| crystal | symmetry | system | expt. | theory | remark | result |
|---|---|---|---|---|---|---|
| MnRuZn$_{4}$ | No. 123 | - | - | HSE06 | doubtful: the cell isn't fully relaxed | energy of formation -0.02 eV/atom |
| Ga$_{3}$Al$_{3}$P$_{4}$Sb$_{2}$ | No. 156 | on the lattice of Ga3Al3P4As2 | - | GGA-PBEsol | - | bulk modulus 96 GPa |
| CaAu2Al2 | I4/mmm | - | - | r²SCAN | - | energy of formation -0.69 eV/atom |
| Zr$_{6}$BSi$_{2}$ | No. 189 | - | - | OFR2 | - | volume 18.4 Å³/atom |
| Pd$_{3}$Cu$_{2}$Ag$_{3}$ | No. 71 | - | - | r²SCAN | - | mean Bader charge (Pd) -0.21 e; mean Bader charge (Cu) 0.21 e; mean Bader charge (Ag) 0.07 e |
| Mg$_{6}$Pd$_{2}$Au | No. 136 | - | - | r²SCAN | - | bulk modulus 69 GPa |
| Th$_{2}$Ti$_{2}$Cu$_{2}$O | No. 139 | - | - | r²SCAN | - | energy of formation -0.89 eV/atom |
| K$_{3}$H$_{2}$F | No. 139 | - | - | GGA-PBEsol | - | elastic constant C13 8.09 GPa; elastic constant C33 41.77 GPa; elastic constant C44 11.30 GPa; Poisson's ratio (Hill average) 0.221; longitudinal speed of sound in a polycrystal 4.444 km/s; transverse speed of sound in a polycrystal 2.660 km/s |
| ErMn$_{6}$Sn$_{6}$ | No. 191 | - | - | r²SCAN | - | nearest neighbours (Mn–Sn) 2.77 Å; nearest neighbours (Er–Sn) 3.06 Å |
| Rb$_{2}$CrCl$_{5}$·H$_{2}$O | No. 62 | - | - | r²SCAN+U | - | Neel temperature 1.8 K; mean field temperature 2.4 K; Curie Weiss temperature -3.0 K; magnon bandwidth 0.46 meV; fastest magnon speed 0.34 km/s; slowest magnon speed 0.18 km/s |
| RhPd$_{2}$Bi | No. 123 | - | - | HSE06 | - | calculated band gap with spin-orbit coupling 0.00 eV |
| Sr$_{13}$Ni$_{2}$ | No. 2 | - | - | r²SCAN | - | field gradient Vzz (Ni) -0.41 ×10²¹ V/m²; field gradient's asymmetry (Ni) 0.32; quadrupole coupling size (Ni) 1.59 MHz; highest NQR line (Ni) 0.809 MHz |
| brannerite-type ZnV$_{2}$O$_{6}$ | No. 12 | -1% uniaxial strain along [001] | unstrained ZnV2O6 (C2/m): smallest direct gap 2.6 eV (powder, diffuse reflectance) | mBJ | - | calculated smallest direct gap 2.662 eV |
| MgIrCuZn | No. 47 | - | - | r²SCAN | - | permittivity at 633 nm (ε1) -3.9; permittivity at 633 nm (ε2) 15 |
| Hf$_{2}$Fe$_{2}$Co$_{5}$ | No. 69 | - | - | r²SCAN | - | calculated band gap with spin-orbit coupling 0.00 eV |
| AgUF$_{6}$ | No. 132 | - | - | r²SCAN+U | - | volume 16.0 Å³/atom |
| (110) Na$_{5}$Cl$_{4}$Br surface | No. 12 | 3.8 Å film | - | GGA-PBEsol | - | surface electron affinity 2.33 eV |
| SrNiScSe$_{3}$ | No. 63 | - | - | HSE06 | - | sizes of the largest moments within atomic spheres (Ni) 0.93 μB |
| Hg$_{2}$CdTeS$_{2}$ | No. 36 | - | - | r²SCAN+rVV10 | - | density 6.92 g/cm³; energy above competing phases 70 meV/atom; cohesive energy 2.22 eV/atom |
| Ca$_{6}$Pd$_{5}$Au | No. 71 | - | - | r²SCAN | - | states at Fermi level with spin-orbit coupling 0.25 per eV per atom |
| BeTe(110)/NiSi$_{2}$ interface | - | - | - | r²SCAN | - | interface energy 1.07 J/m² |
| (101) BaCr$_{2}$As$_{2}$ surface | No. 139 | outermost layer As, subsurface Cr | - | r²SCAN | - | work function 4.34 eV |
| PbZn$_{4}$S$_{5}$ | No. 139 | - | - | GGA-PBEsol | - | calculated band gap 0.00 eV |
| MgGaAlTe2Se2 | P1 | - | - | r²SCAN+rVV10 shifted to the HSE06 gap | - | calculated onset above band gap 0.17 eV; onset of direct absorption at 10 per μm 3.10 eV; direct absorption at 589 nm 0.00 per μm; efficiency of an ideal solar cell 0.5 μm thick by direct absorption 6.9 % |